Benchmark for fergusonite-type NdTaO4

Heat capacity at 300 K
- experiment: 121.4 J/(mol K) (heat capacity, powder, 298.15 K, adiabatic calorimetry)
- calculated, r2SCAN, quasi-harmonic to first order, at constant pressure, with the electrons' part, if any: 116.4 J/(K mol NdTaO4)

Electronic dielectric constant
- experiment: 4.57 (M-type fergusonite, I2/a, ceramic, 300 K, infrared reflectivity fit)
- calculated, HSE06 hybrid DFT: 4.06
- calculated, r2SCAN shifted to the HSE06 gap: 4.13
- calculated, r2SCAN0: 3.91
- calculated, r2SCAN meta-GGA: 4.29